Reported measurements

formula & method & cell volume V \\
\hline
CaGe2 (R-3m, hexagonal axes, Z = 6, powder, X-ray diffraction) & experiment & 422.5 Å³, or 23.47 Å³ per atom \\